{"formula": "Li2SrNpCl8", "sg": "P2/m", "xc": "r2SCAN+rVV10", "E_hull [meV per atom]": 60, "E_coh [eV per atom]": 4.01, "ρ [g/cm^3]": 3.27, "spin-orbit-corrected formation energy per atom [eV per atom]": -2.296}
{"formula": "Au2BiP2", "sg": "Cmcm", "xc": "DFT-r2SCAN", "P 3p orbital occupancy per atom": 3.5, "centre of gravity of the occupied P 3p states with respect to the Fermi energy [eV]": -5.25}
{"formula": "Na3AuO3", "sg": "P42/mnm", "xc": "DFT-r2SCAN", "minimum gold–oxygen bond distance d_min [angstrom]": 1.99, "minimum sodium–oxygen bond distance d_min [angstrom]": 2.25}
{"formula": "CaMn2Bi2", "sg": "P21/m", "xc": "DFT-r2SCAN", "second-order elastic constant C11 [GPa]": 74.4, "second-order elastic constant C12 [GPa]": 25.1, "second-order elastic constant C13 [GPa]": 26.4, "second-order elastic constant C22 [GPa]": 79.3, "second-order elastic constant C23 [GPa]": 22.3, "second-order elastic constant C33 [GPa]": 66.3}
{"formula": "ZnFeP2O7", "sg": "P2_1/c", "xc": "r2SCAN+U shifted to the HSE06 gap", "RI at 589 nm (38° from the c axis)": 1.71, "RI at 589 nm (vibration direction 16° from a)": 1.74, "nb(589 nm)": 1.74}
{"formula": "Cs3OsO5", "sg": "Cmcm", "xc": "DFT-r2SCAN", "formation enthalpy [eV per atom]": -1.59}
{"formula": "Mg2IrP", "sg": "Amm2", "xc": "DFT-r2SCAN", "shear modulus μ [GPa]": 31.6, "Young's modulus E [GPa]": 84.8, "Poisson's ratio ν": 0.34, "ρ [g/cm^3]": 6.51, "K [GPa]": 87.9, "universal anisotropy index A^U": 1.2}
{"formula": "PbSb2O6-type SrSb2O6", "case": "wavelength: 193, thickness: 2000, diameter: 80, bias: 5, gap: HSE06, bands: semilocal", "xc": "AMSET (on r2SCAN's bands)", "μe in the photodiode [cm²/Vs]": 42.9, "hole drift mobility in the photodiode [cm²/Vs]": 1.0}
{"formula": "TiV2C2", "sg": "R-3m", "xc": "PET-OMAD-S (machine-learned potential)", "volume per atom [A^3/atom]": 10.3}
{"formula": "La2Ir3PdSb4", "sg": "P-4m2", "xc": "DFT-r2SCAN", "EFG tensor eigenvalue Vzz for La [×10²¹ V/m²]": -2.11, "EFG asymmetry parameter η at the La site": 0.15, "absolute value of the nuclear quadrupole coupling constant of lanthanum [MHz]": 10.5, "position of the highest-frequency peak in the lanthanum NQR spectrum [MHz]": 2.24, "EFG tensor eigenvalue Vzz for Pd [×10²¹ V/m²]": 1.35, "EFG asymmetry parameter η at the Pd site": 0.00}
{"formula": "Sc3Sn", "sg": "I4/mmm", "xc": "DFT-r2SCAN", "ε′(633 nm)": 2.7, "ε2 at 633 nm": 19}
{"formula": "RbK3Np2Se6", "sg": "C2/m", "xc": "r2SCAN+rVV10", "DOS-weighted average of E − E_VBM over occupied Np 5f states [eV]": -0.88, "Se 4p orbital occupancy per atom": 4.7, "DOS-weighted average of E − E_VBM over occupied Se 4p states [eV]": -1.54}
{"formula": "AgPO3(10-1) surface", "sg": "P2_1/c", "case": "terminated by O over Ag, PO2, O and P, from the bulk band edges", "xc": "DFT-HSE06", "surface ionization potential [eV]": 7.57}
{"formula": "GdZrCo4B4", "sg": "P4/mmm", "xc": "DFT-r2SCAN", "ρ [g/cm^3]": 7.87, "ΔE vs. competing phases [meV per atom]": 28, "E_coh [eV per atom]": 5.87, "density of states at the Fermi level [per eV per atom]": 0.44}
{"formula": "perovskite KMgF3", "sg": "Pm-3m", "experiment": "bulk modulus 71.2 GPa (cubic perovskite, high-pressure synchrotron powder x-ray diffraction)", "xc": "DFT (LDA)", "bulk modulus K [GPa]": 86}
{"formula": "RbKZnPb", "sg": "Amm2", "xc": "r2SCAN shifted to the HSE06 gap+SOC", "calculated offset of the absorption onset above the band gap [eV]": 0.34, "lowest photon energy with direct absorption coefficient α_dir ≥ 10 μm⁻¹ [eV]": 1.30, "linear absorption coefficient (direct transitions, 589 nm) [per μm]": 63, "ideal solar cell efficiency for a 0.5 μm thick absorber with direct absorption only [%]": 10.9}
{"formula": "CaAu2SnS4", "sg": "I222", "case": "hole transport", "xc": "HSE06+SOC", "thermoelectric power at 900 K and a carrier density of 1e+18 cm⁻³ [μV/K]": 587, "thermoelectric power at 900 K and a carrier density of 1e+19 cm⁻³ [μV/K]": 390, "thermoelectric power at 900 K and a carrier density of 1e+20 cm⁻³ [μV/K]": 200, "thermoelectric power at 900 K and a carrier density of 1e+21 cm⁻³ [μV/K]": 68}
{"formula": "LaMg4Ag", "sg": "P-62m", "xc": "DFT-r2SCAN", "remark": "metallic, and in good metals electrons carry most of the heat", "B/G": 2.29, "speed of longitudinal sound waves [km/s]": 4.31, "transverse sound velocity [km/s]": 2.27, "Debye velocity [km/s]": 2.53, "Debye temperature [K]": 260, "glass limit of κ_lat [W/(m·K)]": 0.58}
{"formula": "Y2MoCrSi2C", "sg": "Cm", "xc": "DFT-r2SCAN", "shear modulus μ [GPa]": 79.9, "Young's modulus E [GPa]": 198, "Poisson's ratio ν": 0.24, "ρ [g/cm^3]": 5.54, "K [GPa]": 124, "universal anisotropy index A^U": 0.38}
{"formula": "Si10C9", "sg": "C222", "case": "carriers: holes", "xc": "HSE06 with spin-orbit coupling where it matters, averaged at 300 K, over all directions", "HSE06 mean hole effective mass mh* [m_0]": 0.81}
{"formula": "Mg8B5N10I", "sg": "Imma", "case": "C replacing N, crystallographic position 16j, x/a = 0.14, y/b = 0.12, z/c = 0.1", "xc": "r2SCAN with HSE06 band edges", "full width at half maximum of the emission band at 300 K for hole capture at charge -1 [eV]": 0.60}
{"formula": "Y3PdPt2In3", "sg": "P-62m", "xc": "PBEsol+SOC", "ωp (E ∥ a) [eV]": 2.8, "c-axis plasma frequency [eV]": 4.8}
{"formula": "CaZnAs", "sg": "C2/m", "xc": "r2SCAN+SOC", "remark": "The undoped crystal's own electrons and holes change the coefficient by 10 μV/K or more up to 10¹⁸ per cm³ at 600 K and up to 10¹⁹ at 900 K, and the second set's often at heavier doping and lower temperature too. Those values hang on the gap, and on giving electrons and holes the same relaxation time. r2SCAN usually makes a gap too narrow. HSE06 gives these bands a gap of 0.77 eV", "intrinsic conductivity per unit relaxation time (σ/τ) along the best-conducting principal axis at T = 300 K [×10¹⁸ per Ω m s]": 1.8e-05, "intrinsic conductivity per unit relaxation time (σ/τ) along the best-conducting principal axis at T = 600 K [×10¹⁸ per Ω m s]": 0.019, "intrinsic conductivity per unit relaxation time (σ/τ) along the best-conducting principal axis at T = 900 K [×10¹⁸ per Ω m s]": 0.26, "second-highest principal conductivity over scattering time at 300 K without doping [×10¹⁸ per Ω m s]": 1.6e-05, "second-highest principal conductivity over scattering time at 600 K without doping [×10¹⁸ per Ω m s]": 0.017, "second-highest principal conductivity over scattering time at 900 K without doping [×10¹⁸ per Ω m s]": 0.22}
{"formula": "Cs3Rb5H8", "sg": "R-3m", "xc": "r2SCAN+rVV10 shifted to the HSE06 gap", "refractive index n (λ → ∞)": 1.65, "high-frequency dielectric constant": 2.73, "index of refraction at 589 nm": 1.71, "birefringence Δn at long wavelengths": 0.001, "optical birefringence at 589 nm": 0.001, "V-number": 16}
{"formula": "Mg3Pb3Se5Te", "sg": "P3m1", "xc": "TM", "directionally averaged hole effective mass (harmonic mean) [m_0]": 0.881}
{"formula": "BaCaSiS4", "sg": "P2_1/m", "xc": "r2SCAN+rVV10", "electron effective mass [m_0]": 0.78}
{"formula": "ScNbPd14", "sg": "P4/mmm", "xc": "DFT-r2SCAN", "absolute value of the nuclear quadrupole coupling constant of niobium [MHz]": 19.0, "position of the highest-frequency peak in the niobium NQR spectrum [MHz]": 3.17}
{"formula": "ZnIrF6", "sg": "R-3", "xc": "DFT-HSE06", "high-frequency dielectric constant": 2.67, "refractive index n": 1.63, "optical anisotropy Δn": 0.026, "reflectivity below the band gap": 0.058, "electronic polarisability [Å³ per formula unit]": 8.47}
{"formula": "BaB2SiS6", "sg": "P1", "xc": "PET-MAD-S 1.6 (machine-learned potential)", "bulk modulus K [GPa]": 49}
{"formula": "Ba6Sn2OS", "sg": "P21/c", "xc": "DFT-HSE06", "calculated Eg [eV]": 0.80}
{"formula": "Ga5P4Sb", "sg": "Cm", "xc": "r2SCAN+SOC", "electron effective mass [m_0]": 0.26}
{"formula": "Cu3(TeO3)2Cl2", "sg": "C2/m", "xc": "r2SCAN+rVV10", "electron effective mass along the b axis [m_0]": 0.72, "me* (5° from [101]) [m_0]": 2.8, "me* (5° from [10−1]) [m_0]": 13}